rock-salt AgCl (Fm-3m): calculated and measured properties

Electron mass. Experiment gives 0.431 m_e (polaron mass, cyclotron resonance). Calculations give 0.254 m_e with DFT-PBEsol, 0.247 m_e with DFT (LDA), 0.284 m_e with revPBE+D3(BJ), 0.286 m_e with DFT-r2SCAN, 0.282 m_e with r2SCAN+rVV10, 0.255 m_e with WC+SOC, 0.276 m_e with rSCAN, 0.739 m_e with GFN1-xTB (tight binding), 0.252 m_e with PBEsol+D3(BJ), 0.27 m_e with DFT-PBE, 0.284 m_e with r2SCAN+D3(BJ), 0.267 m_e with PBE+D3(BJ), 0.29 m_e with GLLB-SC and 0.27 m_e with optB88-vdW.

Longitudinal speed of sound. Measurements give 3.132 km/s (rock salt, 293 K, Hill average of single-crystal constants, ultrasonic pulse). Calculations give 3.31 km/s with vdW-DF-cx, 3.19 km/s with revPBE+D3, 3.627 km/s with DFT (LDA), 3.08 km/s with DFT-PBE, 3.327 km/s with LAK, 3.33 km/s with vdW-DF3-opt2, 3.3 km/s with optB86b-vdW, 3.39 km/s with r2SCAN+D3, 3.703 km/s with GFN1-xTB (tight binding), 3.297 km/s with PET-OMAD-S (machine-learned potential), 3.381 km/s with DFT-PBEsol, 3.18 km/s with revTPSS, 3.102 km/s with PET-OMat-S (machine-learned potential) and 3.321 km/s with DFT-r2SCAN.

Debye temperature. In the lab it is 180 K (calorimetric, fit at T near theta/2). Calculations give 154 K with r2SCANh, 132 K with vdW-DF-cx, 148 K with vdW-DF2, 148 K with DFT-HSE06, 148 K with rVV10, 147 K with DFT-r2SCAN, 154.9 K with GFN1-xTB (tight binding), 150 K with PBE0, 150.7 K with DFT (LDA), 142.9 K with DFT-PBEsol, 140 K with BEEF-vdW, 143 K with r2SCAN+rVV10, 113.9 K with MACE-MPA-0 (machine-learned potential) and 136 K with DFT-PBE.

C11. Experiment gives 59.6 GPa (cubic, single crystal, 298 K), 60 GPa (single crystal, 298 K) and 60.1 GPa (NaCl type, single crystal, 298 K). Calculations give 67.3 GPa with MS2, 70.2 GPa with DFT-r2SCAN, 36.96 GPa with revPBE, 55.9 GPa with PBE0, 53.9 GPa with DFT-HSE06, 77.2 GPa with vdW-DF-cx, 45.1 GPa with B3LYP, 98.4 GPa with DFT (LDA), 51.87 GPa with PET-OMat-S (machine-learned potential), 76.4 GPa with r2SCAN+D4, 78.02 GPa with DFT-PBEsol, 72.4 GPa with rVV10, 52.67 GPa with DFT-PBE and 74.4 GPa with vdW-DF3-opt2.

Heat capacity at 300 K. Experiment gives 50.79 J/(mol K) (heat capacity, 298 K) and 50.8 J/(mol K) (heat capacity, 298.15 K, evaluated compilation). Calculations give 51.24 J/(K mol AgCl) with DFT-r2SCAN, 50.3 J/(K mol AgCl) with DFT (LDA) and 51.46 J/(K mol AgCl) with DFT-PBEsol.

Melting point. Measurements give 455 °C, or 728 K (face centered cubic), 457.7 °C, or 730.8 K, 458 °C, or 731 K (NaCl type, single crystal) and 452 °C, or 725 K. Calculations give 503.9 K with DFT-r2SCAN.